DFT results

xenotime YPO4 in I41/amd by DFT-PBEsol -> entropy at 298.15 K 93.54 J/(mol K); vs experiment: standard entropy = 93.84 J/(mol K) (298.15 K, experimental value quoted from Gavrichev et al. 2010)
LiGdO$_2$ (lithium gadolinium oxide) in Pnma by a learned potential, harmonic, at constant volume, on a structure that the potential relaxed and DFT didn't -> harmonic phonon heat capacity at 298 K calculated with a machine-learned potential 79.6 J/(mol K)
rhodium oxyhydroxide (RhO(OH)) in Pmn2$_1$ by PET-MAD, harmonic (on a structure that the potential relaxed and DFT didn't) -> upper edge divided by lower edge of the lowest-frequency gap in the phonon spectrum computed with a machine-learning force field (1 without a gap) 1.03, zero-point vibrational energy (ZPVE) from a machine-learning interatomic potential 120.8 meV per atom, MLIP vibrational entropy S$_{vib}$ at 298 K 45.6 J/(mol K), harmonic phonon heat capacity at 298 K calculated with a machine-learned potential 55.2 J/(mol K)
antifluorite lithium selenide (Li2Se) by DFT-PBEsol -> average linear CTE at 300 K 23.23 ppm/K, Grüneisen constant γ at 300 K 1.201, C$_p$ at 300 K 66.75 J/(mol K), entropy at 298.15 K 75.03 J/(mol K); vs experiment: heat capacity = 71.47 J/(mol K) (298.15 K), standard entropy = 71.2 J/(mol K) (298 K)
RbVCl6 in R-3, element: Rb by a learned potential, harmonic, at constant volume, on a structure that the potential relaxed and DFT didn't -> harmonic phonon heat capacity at 298 K calculated with a machine-learned potential 186.4 J/(mol K)
KPtTl in Pnma by a learned potential, harmonic, on a structure that the potential relaxed and DFT didn't -> upper edge divided by lower edge of the lowest-frequency gap in the phonon spectrum computed with a machine-learning force field (1 without a gap) 1, zero-point vibrational energy (ZPVE) from a machine-learning interatomic potential 17.9 meV per atom, MLIP vibrational entropy S$_{vib}$ at 298 K 140.7 J/(mol K)
B1 niobium carbide (NbC), at p = 2.5 GPa by PET-OMAD-S (machine-learned potential) -> average linear CTE at 300 K 9.328 ppm/K, Grüneisen constant γ at 300 K 2.704, C$_p$ at 300 K 38.44 J/(mol K), entropy at 298.15 K 40.42 J/(mol K); vs experiment: NbC (Fm-3m) at ambient pressure: heat capacity = 36.86 J/(mol K) (298.15 K), standard entropy = 8.9 cal/(mol K) (298 K); NbC (face-centred cubic, Fm-3m) at ambient pressure: linear thermal expansion coefficient = 6.84 10⁻⁶/K
HfSnO$_4$ (hafnium tin oxide) in I4$_1$md by DFT-PBEsol -> average linear CTE at 300 K 2.773 ppm/K, Grüneisen constant γ at 300 K 0.663, C$_p$ at 300 K 115.14 J/(mol K), entropy at 298.15 K 117.66 J/(mol K)
zincblende boron phosphide (BP) in F$\bar{4}$3m by DFT-PBEsol -> average linear CTE at 300 K 2.842 ppm/K, Grüneisen constant γ at 300 K 0.685, C$_p$ at 300 K 29.38 J/(mol K), entropy at 298.15 K 19.954 J/(mol K); vs experiment: linear thermal expansion coefficient = 3.65 10⁻⁶/K (zincblende), heat capacity = 30.25 J/(mol K) (zincblende, 298.15 K), standard entropy = 27 J/(mol K)
GdMnNiB$_6$ (gadolinium manganese nickel boride) in Imm2 by PBEsol, quasi-harmonic to first order, at constant pressure, with the electrons' part, if any -> molar heat capacity C$_p$ at 300 K using the PBEsol functional 152.1 J/(mol K)
ZnBeSi$_2$O$_6$ in C222 by PBEsol, quasi-harmonic to first order, at constant pressure -> molar heat capacity C$_p$ at 300 K using the PBEsol functional 160 J/(mol K)
RuRh intermetallic in P$\bar{3}$m1 by PET-OMAD-S (machine-learned potential) -> lowest optical-branch frequency at the BZ center (negative for an imaginary mode) 124.0 cm⁻¹, average linear CTE at 300 K 6.822 ppm/K, α$_{⊥c}$(300 K) 5.678 ppm/K, linear thermal expansivity along c at 300 K 9.109 ppm/K, Grüneisen constant γ at 300 K 2.198, C$_p$ at 300 K 46.96 J/(mol K)